Calculated properties

compound	theory	formation energy [eV per atom]	expt.
cubic Laves phase YRh2	HSE06+D3	-0.9	formation enthalpy = -196.2 kJ/mol (powder, direct synthesis calorimetry at 1473 K)